When CdSe (P63mc) is measured, the Young's modulus is 42 GPa, the C11 is 74.9 GPa (wurtzite, single crystal, 298 K, adiabatic), the C12 is 45.2 GPa, the C13 is 39.3 GPa (at room temperature, on a single crystal) and the C33 is 83.55 GPa (hexagonal, single crystal, 298 K). At the r2SCAN level, wurtzite CdSe in P63mc shows a polycrystalline elastic modulus E of 41.0 GPa, a C11 of 72.6 GPa, a C12 of 44.0 GPa, a C13 of 37.1 GPa and a C33 of 81.9 GPa.